Computed values

When In₄B₂N₃As₃ [P3m1] is calculated with MACE-MPA-0 (machine-learned potential) (remark: doubtful: it relaxed to a cell whose proportions differ from the given one's by over 8%), the mean atomic volume is 19 Å³ per atom.
We ran HSE06 on LaPd4Zn [Cmmm] (-3% biaxial strain in the (100) plane) and found that its mean atomic volume is 18 Å³ per atom.
When Nb2Be17 [I4/mcm] is calculated with r2SCAN, the mean atomic volume is 10 Å³ per atom.
We ran r²SCAN+U on Pu₂ClF₄ [R3̄m] and found that its mean atomic volume is 17 Å³ per atom.
We ran r2SCAN on Ca4Ag3Ge [R-3m] and found that its mean atomic volume is 25 Å³ per atom.
We ran r2SCAN on ordered PbHf₀.₅Zr₀.₅O₃ [Cm] and found that its mean atomic volume is 14 Å³ per atom.
We ran PET-MAD-S 1.6+D3(BJ) (machine-learned potential) on Cu2CdGeTe4 [I-42m] and found that its mean atomic volume is 28 Å³ per atom.
We ran r2SCAN on ZrTi₂O [Cmmm] and found that its mean atomic volume is 15 Å³ per atom.
We ran r2SCAN on Pd₁₄PtZn [Amm2] and found that its mean atomic volume is 15 Å³ per atom.
We ran PBEsol+D3(BJ) on CaF₂ [P4₂/mnm] and found that its mean atomic volume is 15 Å³ per atom. Measurements on CaF2 (Fm-3m) find a volume of 13.58 Å³/atom (diffraction).
When CsMn₂InBr₆ [C2/c] is calculated with r²SCAN+U+rVV10, the mean atomic volume is 35 Å³ per atom.
We ran r2SCAN on MnZrO₃ [R3c] ((0001)-plane biaxial strain: +0.75%) and found that its mean atomic volume is 12 Å³ per atom.
We ran PBEsol on double perovskite Ca₂ScTaO₆ and found that its mean atomic volume is 12 Å³ per atom.
When CaZr₂Pd₂ [I4/mmm] is calculated with PBEsol, the mean atomic volume is 23 Å³ per atom.
When ordered Mg₀.₂₅Cd₀.₇₅S₀.₂₅Se₀.₇₅ [P3m1] is calculated with HSE06, the mean atomic volume is 27 Å³ per atom.
We ran r²SCAN+rVV10 on CH₆Br₃CaP [P1] and found that its mean atomic volume is 18 Å³ per atom.